First-principles data

When AlB2-type ScB2 [P6/mmm] is calculated with LAK, the modulus of elasticity in shear (isotropic) is 210 GPa, the E (polycrystalline average) is 467 GPa, the isotropic Poisson ratio ν is 0.110, the C11 is 526 GPa, the C12 is 46.3 GPa and the C13 is 64.4 GPa. Experimentally, ScB2 (P6/mmm) has a Young's modulus of 480 GPa (experiment quoted from Levchenko et al.).